According to DFT-r2SCAN, Cu4V2O9 [P-1, #2] has a volume of 13.2 Å3/atom.

At the PBE+D3(BJ) level, a sheet of Bi2Sb2S3Te3 [Cm, #8] (1 ML) shows a CBM depth below vacuum of 4.67 eV.

According to MACE-MPA-0 (machine-learned potential), B2 YZn (+3% strain applied along the [001] axis) has a minimum optical phonon frequency ω_min at the Γ point (imaginary modes negative) of 126.9 cm^-1.

Experimentally, CrO2 (phase not stated) has a saturation moment per atom of 0.64 μB (10 K). At the DFT-r2SCAN level, CrO2 [R-3m, #166] (remark: the magnetic order is undecided) shows a net magnetization of 0.67 μB per atom.

According to DFT-PBEsol, Lu3YO6 [Pm, #6] has a Lu–neighbour distance averaged over the 7 closest atoms of 2.316 angstrom.

According to r²SCAN+rVV10, RbPdAuS2 [Fddd, #70] (without spin polarization) has a density of 6.13 g/cc and a cohesive energy of 3.75 eV per atom.

According to r²SCAN+rVV10, Rb2CuTaS4 [Fddd, #70] has an E_f of -1.27 eV per atom.

At the DFT-r2SCAN level, La3YI2O12Cl2 [P2_12_12, #18] shows a net magnetization of 0.00 μB per atom.

At the DFT-PBEsol level, wurtzite AlN (-3% strain applied along the [1-100] axis) shows a mean transverse normal strain of 0.792 %.

According to DFT-r2SCAN, EuNi2P2 [I4/mmm] has a net magnetization of 0.00 μB per atom.

At the DFT-r2SCAN level, HfCoGa [P-62m, #189] (without spin polarization) shows a compression modulus of 168 GPa.

Experiment gives Ti3Al (P63/mmc) a shear modulus of 59 GPa, a Young's modulus of 144.7 GPa, a C11 of 183.2 GPa (single crystal, rectangular parallelepiped resonance), a C12 of 89 GPa (single crystal, rectangular parallelepiped resonance), a C13 of 61.2 GPa and a C33 of 225.1 GPa (single crystal, rectangular parallelepiped resonance). At the DFT-PBEsol level, alpha2-Ti3Al shows a Voigt–Reuss–Hill shear modulus of 60.52 GPa, a Hill-averaged Young's modulus of 155.8 GPa, an elastic constant C11 of 196.8 GPa, an elastic constant C12 of 93.09 GPa, an elastic constant C13 of 68.61 GPa and an elastic constant C33 of 243.9 GPa.

According to r²SCAN+rVV10, KSnAs [P6_3mc, #186] has a density of 4.16 g/cc, an energy relative to competing phases of -36 meV atom⁻¹ and a cohesive energy of 2.99 eV per atom.

As measured, TlBiS2 (R-3m) has a = 4.104, c = 21.872 Å (295 K, diffraction). At the DFT-PBEsol level, TlBiS2 [R-3m, #166] shows an a of 4.085 angstrom, a c-axis lattice parameter of 21.69 angstrom, a density of 7.588 g/cc and a mean NN distance of 2.904 angstrom.

At the DFT-r2SCAN level, Au3Ga [Cmcm, #63] shows an E_f of -0.04 eV per atom.

At the DFT-PBE level, VCoNi3 [Cm, #8] shows an E_f of -0.13 eV per atom.